Computed values

r²SCAN run on AgSnF6 (P-1) finished: E_f = -2.17 eV per atom
WC run on ordered K0.5Na1.5O (Pn-3m) finished: E_f = -1.21 eV per atom
r²SCAN run on YSc2Zr2Si3 (Cmcm) finished: E_f = -0.80 eV per atom
GGA-PBE run on VFeP (F-43m) finished: E_f = -0.72 eV per atom
r²SCAN run on NaNiIO6 (P312) finished: E_f = -0.84 eV per atom
GGA-PBE run on Si3NbN4 (Pm-3m) finished: E_f = 0.18 eV per atom
r2SCAN+rVV10 run on BaRh3O6 (Cmcm) finished: E_f = -1.44 eV per atom
r²SCAN run on Rb2KYF6 (P21/c) finished: E_f = -3.58 eV per atom
GGA-PBEsol run on Pd3Si (R-3c) finished: E_f = -0.58 eV per atom [measured: Pd3Si (Pnma): formation enthalpy = -253 kJ/mol (298 K)]
PET-OMat-S (machine-learned potential) run on In5GaTe3Se3, two-dimensional crystal finished: E_f = -0.43 eV per atom
r2SCAN+rVV10 run on BeSbHBO4(OH) (P1) finished: E_f = -1.88 eV per atom
r2SCAN+rVV10 run on Hg2UO4 (P2/m) finished: E_f = -1.99 eV per atom
r2SCAN+rVV10 run on KNaV2N4 (P4/nmm) finished: E_f = -0.94 eV per atom
r²SCAN run on Mo2GaC MAX phase (P63/mmc) finished: E_f = -0.13 eV per atom
r²SCAN run on Li8Zn5Pb3 (P-43m) finished: E_f = -0.28 eV per atom
AM05 run on Heusler LuNi2Sn (Fm-3m) (remark: doubtful: it includes the strain energy of another functional's geometry) finished: E_f = -0.48 eV per atom
GGA-PBE run on LuPt3B (Pm-3m) finished: E_f = -0.72 eV per atom
r²SCAN run on NaLiAl2S4 (Pc) finished: E_f = -1.43 eV per atom
r²SCAN run on MnFeAl2 (Pmmm) finished: E_f = -0.26 eV per atom
r²SCAN run on KFe3O5 (R32) finished: E_f = -1.72 eV per atom
r2SCAN+rVV10 run on TlSbF8 (P-1) finished: E_f = -2.29 eV per atom
r2SCAN+rVV10 run on tetragonal LaOCl (P4/nmm) finished: E_f = -3.58 eV per atom [measured: formation enthalpy = -1014 kJ/mol (powder, average of published experimental values)]
r²SCAN run on CaFe2S4 (Cccm) finished: E_f = -1.06 eV per atom
GGA-PBEsol run on TiSiS (I4/mmm) finished: E_f = -1.00 eV per atom
HSE run on LaCd2SbO6 (R3) finished: E_f = -1.85 eV per atom
HSE run on BeCO3 (R-3c) finished: E_f = -1.70 eV per atom [measured: BeCO3 (phase not stated): formation enthalpy = -245 kcal/mol (298.15 K)]
r²SCAN run on Li4Ni3Zn3 (P4/mmm) finished: E_f = -0.09 eV per atom
r²SCAN run on Hf2Pd2GaBi (P-4m2) finished: E_f = -0.59 eV per atom
PET-OMat-S (machine-learned potential) run on ordered CdTe0.5Se0.5 (C2/m) finished: E_f = -0.38 eV per atom
r2SCAN+rVV10 run on MgMn4Se5 (Cmcm) finished: E_f = -1.02 eV per atom
GGA-PBE run on BaAlSi (P-6m2) finished: E_f = -0.39 eV per atom
r2SCAN+U run on Sr2CrGeO6 (P4/mmm) finished: E_f = -2.58 eV per atom